Formula, Space group, Method, Result, measured
fluorite-type germanium dioxide, -, revPBE+D3(BJ), volume 9.2 A^3/atom, GeO2 (P42/mnm): volume = 9.20 Å³/atom (diffraction)
Mg₂CoMoO₆, "R3, No. 146", r2SCAN+U, largest atomic magnetic moment 2.53 Bohr magnetons; saturation magnetization 0.00 T; energy gain of the FM state over the most stable alternative spin configuration -4 meV per magnetic atom, -